[r²SCAN + spin-orbit coupling] ordered CdTe0.5S0.5 (space group P3m1): SOC-induced valence-band spin splitting = 0.00 meV, spin splitting of the conduction band = 0.00 meV, conduction band spin splitting parameter αc = 0.20 eV Å
[Vashishta (force field)] SiC (space group P3m1), under uniaxial strain of +3% in the [11-20] direction, other dimensions fixed (remark: without LO-TO splitting): top zone-centre optical mode = 989 1/cm; vs measured: unstrained SiC (3C (zinc blende), F-43m): highest zone-centre phonon = 797.5 cm⁻¹ (292 K, FTIR reflectance)
[PET-MAD-S 1.6+D3(BJ) (machine-learned potential)] Rb2Pt (space group Fm-3m): lowest zone-center optical phonon frequency (negative if imaginary) = 75.01 1/cm, average lattice thermal conductivity at 300 K = 1.712 W/mK, orientation-averaged phonon thermal conductivity at 300 K for isotopically pure material = 1.717 W/mK
[DFT (r2SCAN)] Sr3Ga3SbSi2O14 (space group P321), T = 300 K: lattice thermal conductivity = 2.0 W/mK, isotopically pure lattice thermal conductivity = 2.0 W/mK, κL at 100 nm grain size = 1.7 W/mK, phonon thermal diffusivity Dph = 0.86 mm²/s, CV = 2.28 MJ/(m³ K), anharmonic phonon linewidth as a percentage of phonon frequency (weighted by heat capacity) = 2.6
[DFT (r2SCAN)] Na4FeO4 (space group P-1): calculated smallest direct gap = 1.12 eV
[SOGGA11] BaSr2La3N3O3 (space group Cm) (remark: doubtful: it includes the strain energy of another functional's geometry): formation energy = -1.6 eV/atom
[DFT (r2SCAN)] CaAgP (calcium silver phosphide) (space group P4/nmm): Ag 4d electron count per atom (filled states) = 9.9, occupied Ag 4d band centre relative to the VBM = -5.13 eV, P 3p electron count per atom (filled states) = 4.7, occupied P 3p band centre relative to the VBM = -2.67 eV
[DFT (r2SCAN)] Rb2Li2SiO4 (space group P-1), T = 300 K: phonon frequency below which 50% of the heat is carried for a grain size of 100 nm = 50 1/cm, phonon frequency below which 90% of the heat is carried for a grain size of 100 nm = 364 1/cm
[DFT (r2SCAN)] Li7Nb8O24 (space group P1): minimum Nb–O interatomic distance = 1.83 angstrom, minimum Li–O interatomic distance = 1.98 angstrom
[DFT (r2SCAN)] Ba3Si4P6 (space group P2_1/m), T = 600 K: phonon frequency below which 50% of the heat is carried for a grain size of 100 nm = 68 1/cm, phonon frequency below which 90% of the heat is carried for a grain size of 100 nm = 428 1/cm
[DFT (r2SCAN)] Mg2RuSi2 (magnesium ruthenium silicide) (space group C2/m): R(450 nm) = 46 %, R(550 nm) = 45 %, R(633 nm) = 47 %, R(650 nm) = 47 %
[r²SCAN+rVV10] C12H11BrO2 (space group P2_1): density of states effective mass for electrons = 2.1 m_e, NC (300 K) = 7.5e+19 per cm³, CB1–CB2 separation = 0.02 eV, hole mass = 5.4 m_e, effective hole mass for density of states calculations = 7.2 m_e, effective density of states in the valence band at 300 K = 4.8e+20 per cm³
[r²SCAN + spin-orbit coupling] TlSc(SeO4)2 (space group C2/m): SOC-induced valence-band spin splitting = 0.00 meV, VB spin-splitting coefficient α = 0.00 eV Å, spin splitting of the conduction band = 0.00 meV, conduction band spin splitting parameter αc = 0.00 eV Å
[HSE06 + spin-orbit coupling] TeSe2 (space group R-3m): Seebeck coefficient S of the undoped material at 300 K = -258 μV K⁻¹, Seebeck coefficient S of the undoped material at 600 K = -114 μV K⁻¹, Seebeck coefficient S of the undoped material at 900 K = -67 μV K⁻¹
[DFT (r2SCAN)] CsTlZnF6 (cesium thallium zinc fluoride) (space group Imma): me* = 0.73 m_e
[DFT (r2SCAN)] LaEr3S6 (lanthanum erbium sulfide) (space group P2_1/m): me* = 0.71 m_e
[DFT (r2SCAN)] GaRuO4 (gallium ruthenium oxide) (space group P2_1/c), T = 300 K: lattice thermal conductivity along the a axis = 17 W/mK, phonon thermal conductivity along b = 15 W/mK, lattice thermal conductivity along [001] = 17 W/mK
[r²SCAN+rVV10] Fdd2 Sr3P4(110) on F-43m AlAs(110): work of separation = 0.79 J/m2, shortest interatomic distance across the interface = 2.36 angstrom, interface dipole = -1.19 eV
[GW (G0W0@r²SCAN)] TmN (thulium nitride) (space group Fm-3m) (remark: 4f levels left out): calculated band gap Eg = 1.1 eV
[DFT (r2SCAN)] full-Heusler Ni2HfSn (remark: metallic, and in good metals electrons carry most of the heat): Wiedemann–Franz electronic thermal conductivity at 300 K = 20 W/mK, Pugh's ratio B/G = 3.01, longitudinal speed of sound = 4.64 km/s, shear sound velocity = 2.22 km/s, Debye-averaged speed of sound = 2.50 km/s, TD = 301 K, lower limit of lattice thermal conductivity = 0.83 W/mK; vs measured: Debye temperature = 280 K (calorimetric, low-temperature specific heat)
[DFT (r2SCAN)] FeAl3Si2 (space group Pbcn), at 600 K: cutoff frequency for 50% of the phonon heat transport = 83 1/cm, cutoff frequency for 90% of the phonon heat transport = 231 1/cm
[DFT (r2SCAN)] La-Au compound La5Au3 (space group C2/m): total spin mag. moment incl. SO coupling = 0.43 μB per formula unit
[hybrid DFT (HSE06)] CdGaAsS (space group R3m), Si on Ga's site: (+/0) CTL above the VBM = 1.39 eV, donor ionization energy (+/0) = 0.00 eV
[DFT (r2SCAN)] Ba2Hg3Pd7O14 (barium mercury palladium oxide) (space group C2/m): formation energy = -1.0 eV/atom